Calculated properties

Compound & Space group & Case & Functional & Remark & Result & expt. \\
\hline
CsOH & Pnma & - & DFT-r2SCAN & - & ε$_{∞}$ 2.77; ε$_{ionic}$ 8.82; refractive index 1.66; Δn 0.010; normal-incidence reflectivity from ε$_{∞}$ 0.062; electronic polarizability 4.93 Å³ per formula unit & - \\
orthorhombic BaZnTe2O7 & Ama2 & at a pressure of 2.5 GPa & DFT-PBEsol & - & volume 13.7 Å³/atom & BaZnTe2O7 (Ama2) at ambient pressure: volume 14.12 Å³/atom (296 K, diffraction) \\
BaGaPaO5 & C2/c & - & DFT-HSE06 & - & calculated direct gap E$_{g}$^dir 5.32 eV; calculated energy gap including spin-orbit interaction 5.01 eV; calculated minimum direct band gap with spin-orbit coupling 5.03 eV & - \\
MnPdO$_{4}$ & C2/m & - & r2SCAN+U+rVV10 & - & electron effective mass m$_{e}$* along the b direction 0.83 mₑ; electron effective mass m$_{e}$* at 15° from the (001) normal 0.87 mₑ; effective mass m$_{n}$* for electrons 15° away from the a axis 2.2 mₑ & - \\
white tin (Sn) & - & -1% [001] uniaxial strain & DFT-HSE06 & - & lowest optical phonon frequency at Γ (imaginary shown as negative) 46.25 cm^-1 & - \\
SrAgZn$_{2}$Ge & Imm2 & - & DFT-r2SCAN & - & reflectance (λ = 450 nm) 53 %; reflectance (λ = 550 nm) 52 %; reflectance (λ = 633 nm) 52 %; reflectance (λ = 650 nm) 51 % & - \\
C$_{10}$H$_{4}$Bi$_{2}$S$_{2}$ & P2$_{1}$/c & ε$_{biax}$ = +2% in the (001) plane, all other strains zero & HSE06+D3(BJ) & - & strain-induced change in total energy 2.559 meV/atom; ⟨σ$_{∥}$⟩ (tension positive) 1.401 GPa & - \\
C$_{9}$H$_{14}$Cl$_{3}$HgN & Ama2 & - & r2SCAN+rVV10 & - & formation enthalpy -0.22 eV/atom & - \\
CaPd$_{4}$Sn$_{2}$ & I4/mcm & (101) surface, 14.5 Å slab & DFT-HSE06 & doubtful: it includes the strain energy of another functional's geometry & γ$_{surf}$ 1.12 J/m^2 & - \\
HfMnGe & P$\bar{6}$2m & - & DFT-r2SCAN & - & EFG V$_{zz}$ (Hf) -5.40 ×10²¹ V/m²; η of the EFG at Hf 0.16; size of the Hf NMR quadrupolar coupling C$_{Q}$ 440 MHz; highest NQR transition frequency for Hf 94.1 MHz; EFG V$_{zz}$ (Mn) 0.88 ×10²¹ V/m²; η of the EFG at Mn 0.80 & - \\
NbRuP & Pnma & - & DFT-r2SCAN & - & elastic stiffness constant C$_{11}$ 405 GPa; elastic stiffness constant C$_{12}$ 209 GPa; elastic stiffness constant C$_{13}$ 166 GPa; elastic stiffness constant C$_{22}$ 388 GPa; elastic stiffness constant C$_{23}$ 194 GPa; elastic stiffness constant C$_{33}$ 480 GPa & - \\
ZnGa$_{2}$S$_{2}$TeSe & P1 & - & DFT-PBEsol & - & calculated minimum vertical band gap 1.443 eV & - \\
Fm-3m Na2S(110) on Pm-3m LaAlO3(110) & - & - & r2SCAN+rVV10 & - & work of separation W$_{sep}$ 0.65 J/m^2; shortest nearest-neighbor distance across the interface 2.28 Å; potential step due to the interface dipole -0.46 eV & - \\
TiVSe$_{4}$ & P2/m & - & r2SCAN+rVV10 & - & exfoliation energy per unit area 22.5 meV/Å²; exfoliation energy 78 meV/atom; monolayer density of states at the Fermi level 0.22 per eV per atom; work function of the layer 5.62 eV; single-layer total magnetization 1.21 μB per formula unit & - \\
Na$_{2}$BaThTe$_{4}$ & P2/m & - & r2SCAN+rVV10 & - & volume 35.6 Å³/atom & - \\
HgIn$_{2}$Se$_{2}$ & R$\bar{3}$m & - & vdW-DF3-opt2 & - & volume 31.3 Å³/atom & - \\
MgZr$_{2}$Pt & P4mm & - & PET-OMAD-S (machine-learned potential) & - & lowest optical phonon frequency at Γ (imaginary shown as negative) 111.3 cm^-1 & - \\
MgIr$_{2}$Ga & Fm$\bar{3}$m & - & DFT-r2SCAN & - & ħω_p 7.12 eV; rms Fermi velocity ⟨v_F²⟩^(1/2) 10.9 ×10⁵ m/s; λ × ρ$_{0}$ 10.7 ×10⁻¹⁶ Ω m² & - \\
RhAsS & Pca21 & - & DFT-PBEsol & without LO-TO splitting & highest Γ-point phonon frequency 381 cm^-1 & - \\
CdZnTe$_{2}$ & Cm & holes & HSE06 with spin–orbit coupling & - & Seebeck coefficient at 900 K and a carrier concentration of 1e+18 cm⁻³ 612 μV/K; Seebeck coefficient at 900 K and a carrier concentration of 1e+19 cm⁻³ 414 μV/K; Seebeck coefficient at 900 K and a carrier concentration of 1e+20 cm⁻³ 226 μV/K; Seebeck coefficient at 900 K and a carrier concentration of 1e+21 cm⁻³ 81 μV/K & - \\
Rb4At3Br & Cmmm & - & r2SCAN+rVV10 & - & mean Bader atomic volume of rubidium 31.1 Å^3; mean Bader atomic volume of astatine 69.5 Å^3; mean Bader atomic volume of bromine 53.1 Å^3 & - \\
CuAu2ZnGa & P21/m & - & DFT-r2SCAN & - & Ga 4s orbital occupancy per atom 1.4; mean energy of the filled gallium 4s states measured from the Fermi level -6.77 eV; Ga 4p orbital occupancy per atom 2.6; mean energy of the filled gallium 4p states measured from the Fermi level -4.48 eV & - \\
Ba2InGaS5 & Cmc21 & - & r2SCAN+rVV10 and r2SCAN & - & elastic stiffness constant C$_{44}$ 19.3 GPa; elastic stiffness constant C$_{55}$ 35.7 GPa; elastic stiffness constant C$_{66}$ 29.8 GPa & - \\
Si (110) [Fd$\bar{3}$m] covered by RuS$_{2}$ (100) [Pa$\bar{3}$], lattice match 2 & - & - & r2SCAN+rVV10 & - & work of separation W$_{sep}$ 2.16 J/m^2; shortest nearest-neighbor distance across the interface 2.20 Å; potential step due to the interface dipole -0.520 eV & - \\
wurtzite ZnO & - & vacancy-mediated S diffusion on the O sublattice, q=0 & DFT-HSE06 & In r2SCAN, at the highest saddle, a mostly filled level lies 0.18 eV above the host's conduction edge, so with that method's gap the defect may not hold this charge there; this method missed its lab check & activation energy for migration in the (0 0 1) plane 2.93 eV & - \\
Ca$_{2}$MoSeO$_{8}$ & I$\bar{4}$ & - & DFT (LDA) & doubtful & hole effective mass (harmonic mean over directions) 3.134 mₑ & - \\
BaGa$_{2}$(P$_{2}$O$_{7}$)$_{2}$ & P$\bar{1}$ & holes & HSE06 with spin–orbit coupling & - & Seebeck coefficient at 900 K and a carrier concentration of 1e+18 cm⁻³ 807 μV/K; Seebeck coefficient at 900 K and a carrier concentration of 1e+19 cm⁻³ 609 μV/K; Seebeck coefficient at 900 K and a carrier concentration of 1e+20 cm⁻³ 411 μV/K; Seebeck coefficient at 900 K and a carrier concentration of 1e+21 cm⁻³ 213 μV/K & - \\
RbMgSb & P4/nmm & - & DFT (LDA) & doubtful & low-frequency dielectric constant 12.1 & - \\
Sr4GeTeI2 & P2/m & +3% uniaxial strain along [100], other dimensions held & PET-OMAD-S (machine-learned potential) & - & lowest optical phonon frequency at Γ (imaginary shown as negative) 20.55 cm^-1 & - \\
amorphous Ta54Ti36Bi10 oxide & - & - & r2SCAN+rVV10 & a learned potential made the glass; this method failed its lab check; its conductivities tend to be low & Allen-Feldman thermal conductivity at 100 K 0.369 W/m-K; Allen-Feldman thermal conductivity at 150 K 0.518 W/m-K; Allen-Feldman thermal conductivity at 200 K 0.629 W/m-K; Allen-Feldman thermal conductivity at 250 K 0.710 W/m-K; Allen-Feldman thermal conductivity at 400 K 0.848 W/m-K; Allen-Feldman thermal conductivity at 500 K 0.893 W/m-K & - \\
SrSnS$_{2}$ & P2$_{1}$/c & - & r2SCAN+rVV10 & - & high-frequency edge of the phonon DOS 298 cm^-1; maximum longitudinal phonon frequency at the Gamma point 298 cm^-1; DOS-weighted average phonon frequency ω$_{av}$ 157 cm^-1; equivalent Debye temperature for the first phonon frequency moment 302 K; largest phonon DOS gap 16 cm^-1; ZPVE 29.3 meV/atom & - \\
Hf3RhCu2 & P4/mmm & - & DFT-r2SCAN & - & electronic density of states near the Fermi level (within about 0.2 eV) 1.011 states/eV per atom; isotropically averaged Drude plasma energy 4.187 eV; ħω_p,ab 4.557 eV; Drude ħω_p (c-axis component) 3.326 eV; direction-averaged ρλ 9.376 10⁻¹⁶ Ω m²; in-plane ρλ product 8.531 10⁻¹⁶ Ω m² & - \\